Simulation summary

## tetragonal NpRb2F8 (I4/mmm)
DFT-HSE06 results
calculated least direct gap: 3.27 eV

## rhombohedral W3ZrK2O12 (R-3m)
DFT-HSE06 results
calculated least direct gap: 4.06 eV
calculated band gap with spin-orbit coupling: 3.85 eV
calculated least direct gap with spin-orbit coupling: 4.03 eV

## rhombohedral Ag3SbTe3 (R-3)
DFT-HSE06 results
calculated least direct gap: 1.14 eV

## rhombohedral MgCa4Se5 (R-3m)
DFT-HSE06 results
calculated least direct gap: 3.85 eV
calculated band gap with spin-orbit coupling: 2.87 eV
calculated least direct gap with spin-orbit coupling: 3.72 eV

## orthorhombic TaAg2SbO6 (Imm2)
DFT-HSE06 results
calculated least direct gap: 2.42 eV

## rhombohedral PaFeCo2O6 (R3)
DFT-HSE06 results
calculated least direct gap: 3.04 eV
calculated band gap with spin-orbit coupling: 2.94 eV

## monoclinic WIrTe4 (Cm)
DFT-HSE06 results
calculated least direct gap: 0.72 eV

## trigonal IrPtNaO6 (P-31c)
DFT-HSE06 results
calculated least direct gap: 0.42 eV

## rock-salt potassium chloride
DFT-HSE06 results
calculated least direct gap: 6.41 eV
expt.: band gap 8.5 eV (rock-salt, approximate)

## tetragonal NbLaNaKO5 (P4/nmm)
DFT-r2SCAN results
calculated least direct gap: 4.11 eV

## orthorhombic PdSrBaO3 (Imm2)
DFT-HSE06 results
calculated least direct gap: 2.28 eV
calculated band gap with spin-orbit coupling: 2.04 eV

## orthorhombic tetraindium tritelluride (In4Te3) (Pnnm)
DFT-r2SCAN results
calculated least direct gap: 0.36 eV
expt.: band gap 0.48 eV

## trigonal Mg2CaSb2 (P-3m1)
DFT-HSE06 results
calculated least direct gap: 2.06 eV
calculated band gap with spin-orbit coupling: 1.14 eV
calculated least direct gap with spin-orbit coupling: 1.88 eV

## monoclinic C10H12F8 (P21/c)
r2SCAN+rVV10 results
calculated least direct gap: 7.61 eV

## tetragonal ZnMgGe2As4 (I-4)
DFT-HSE06 results
calculated least direct gap: 1.22 eV

## rhombohedral LuRbPo2 (R-3m)
DFT-HSE06 results
calculated least direct gap: 2.04 eV
calculated band gap with spin-orbit coupling: 0.86 eV
calculated least direct gap with spin-orbit coupling: 1.13 eV

## In3PaF8 (Pm-3m)
DFT-r2SCAN results
calculated least direct gap: 2.34 eV
calculated band gap with spin-orbit coupling: 2.15 eV

## monoclinic Nd3O7P (C2/m)
DFT-HSE06 results
remark: 4f levels left out
calculated least direct gap: 5.63 eV

## orthorhombic LiFr2Br3 (Cmcm)
r2SCAN+rVV10 results
calculated least direct gap: 4.68 eV
calculated band gap with spin-orbit coupling: 4.49 eV
calculated least direct gap with spin-orbit coupling: 4.49 eV

## monoclinic C8H12N2O2 (P21/c)
r2SCAN+rVV10 results
calculated least direct gap: 2.75 eV

## tetragonal Cd2AcNaO4 (I4/mmm)
DFT-HSE06 results
calculated least direct gap: 1.15 eV
calculated band gap with spin-orbit coupling: 0.68 eV
calculated least direct gap with spin-orbit coupling: 0.68 eV

## monoclinic Bi2TmTl3Se6 (C2/m)
DFT-HSE06 results
remark: 4f levels left out
calculated least direct gap: 1.61 eV

## orthorhombic ZnGeAsP (I212121)
DFT-r2SCAN results
calculated least direct gap: 1.22 eV

## monoclinic Bi2Se3O10 (C2/c)
DFT-HSE06 results
calculated least direct gap: 5.11 eV
calculated band gap with spin-orbit coupling: 4.51 eV
calculated least direct gap with spin-orbit coupling: 4.58 eV

## monoclinic Ti2NaCl7 (P21/m)
r2SCAN+U+rVV10 results
calculated least direct gap: 1.84 eV

## half-Heusler NbIrGe (F-43m)
DFT-HSE06 results
calculated least direct gap: 1.96 eV
calculated band gap with spin-orbit coupling: 1.27 eV
calculated least direct gap with spin-orbit coupling: 1.86 eV

## triclinic C11H15BO3 (P-1)
DFT-HSE06 results
calculated least direct gap: 4.50 eV
calculated band gap with spin-orbit coupling: 4.41 eV

## NaAgBe2Cl6 (C2/c)
DFT-HSE06 results
calculated least direct gap: 5.22 eV
calculated band gap with spin-orbit coupling: 5.19 eV

## triclinic Nb2LiO5 (P-1), spin-paired calculation
DFT-HSE06 results
calculated least direct gap: 0.58 eV
density: 5.06 g/cm³

## cubic perovskite potassium manganese fluoride
GW (G₀W₀@r2SCAN) results
calculated least direct gap: 6.41 eV
calculated band gap with spin-orbit coupling: 6.39 eV
quasiparticle weight at valence top: 0.76
quasiparticle weight at conduction bottom: 0.88

## monoclinic ThAg2NaCl8 (P2/m)
r2SCAN+rVV10 results
calculated least direct gap: 0.23 eV
calculated band gap with spin-orbit coupling: 0.12 eV

## monoclinic UAlSr2S6 (P21/c)
DFT-r2SCAN results
calculated least direct gap: 1.21 eV
calculated band gap with spin-orbit coupling: 1.05 eV